r2SCAN+rVV10 and r2SCAN run on 4H-I2Pb finished: electron Frohlich coupling = 2.18, electron polaron binding = 29 meV, electron polaron mass = 0.59 m_e, hole Frohlich coupling = 3.46, hole polaron binding = 48 meV, hole polaron mass = 2.0 m_e
vdW-DF run on Ca-Pt-Zn-Al compound CaPt3ZnAl in P2/m, no. 10 finished: formation energy = -0.9 eV/atom
LDA run on kesterite Cu2S4SnZn, ε_biax = +2.4% in the (001) plane (remark: doubtful: the gap is so narrow that the bands may be crossed or inverted) finished: theoretical smallest direct gap = 0.052 eV
r2SCAN+rVV10 run on interface between Zr(0001) and scheelite-type LiYF4(112) (remark: this method failed a lab check: a work of adhesion's change between two substrates) finished: work of separation = 0.970 J/m², work of adhesion (at most twice the metal's surface energy) = 0.966 J/m², contact angle = 120 degrees
PBEsol run on Br4Cl2Rb5Tl in Cm, no. 8 (remark: doubtful) finished: hole mass (harmonic mean over directions) = 6.562 m_e
r2SCAN+rVV10 run on Sb2Se3 in P21/m finished: bulk modulus = 28 GPa [experiment: Sb2Se3 (Pnma): bulk modulus = 30 GPa (powder, pressure-volume equation of state)]
optB88-vdW run on indium aluminum gallium selenide (In2AlGaSe4) in P1, no. 1, ε_biax = +1.6% in the (001) plane finished: theoretical band gap = 0.6 eV
r²SCAN run on potassium lithium palladium fluoride (KLiPdF5) in C2/c, no. 15 finished: energy above hull = 35 meV/atom, cohesive energy = 3.70 eV/atom, density = 3.39 g/cm³